We ran r²SCAN on LuTe [P-6m2] (no spin) and found that its density is 9.09 g/cc, its cohesive energy Ec is 4.56 eV/atom and its total DOS at the Fermi energy is 1.01 per eV per atom.
We ran GGA-PBEsol on CuAu-ordered GaAlN2 [P-4m2] and found that its length of lattice vector a is 3.142 angstrom, its lattice parameter c is 4.423 angstrom, its density is 4.744 g/cc and its average distance from each atom to its closest neighbor is 1.908 angstrom.
When MnNi₂TiO₆ [R3] is calculated with GGA-PBE (remark: doubtful: it includes the strain energy of another functional's geometry), the enthalpy of formation is -1.68 eV/atom.
We ran r²SCAN on PtIrO4 [Cmmm] (remark: the magnetic order is undecided) and found that its maximum local magnetic moment is 0.38 μ_B, its μ0M is 0.00 T, its abs(P(EF)) is 0.0 % and its min(E_non-FM) − EFM is -2.7 meV per magnetic atom.
We ran r²SCAN+rVV10 on Na₅MgSnSb [P6̄m2] and found that its net magnetic moment μ is 0.00 μB per atom.
As measured, PdBr2 (P21/c) has a cohesive energy of 2.47 eV per atom (heats of formation). As measured, PdBr2 (monoclinic, P21/c) has a density of 5.173 g/cm³ (289 K). When PdBr2 [C2/m] is calculated with r²SCAN+rVV10, the density is 5.50 g/cc, the decomposition energy (negative if stable) is 34 meV per atom and the cohesive energy Ec is 2.84 eV/atom.
Measurements on unstrained SnS2 (2H (also labelled 1T), trigonal berndtite, P-3m1) find a C33 of 39 GPa (single crystal, 295 K, rho*v_L^2 from time-domain Brillouin scattering velocity). We ran PBE+D3(BJ) on berndtite (SnS₂) [P3̄m1] (biaxially strained by -1% in the (0001) plane) and found that its elastic constant C13 is 13.94 GPa, its elastic constant C33 is 31.53 GPa, its elastic constant C44 is 10.42 GPa, its total energy per atom referenced to zero strain is 2.307 meV per atom, its mean in-plane stress σ∥ (positive = tensile) is -1.475 GPa and its Poisson's ratio (Hill) is 0.243.
We ran r²SCAN on Ir₅Zn₂GaB₂ [P4/mbm] and found that its calculated band gap is 0.00 eV.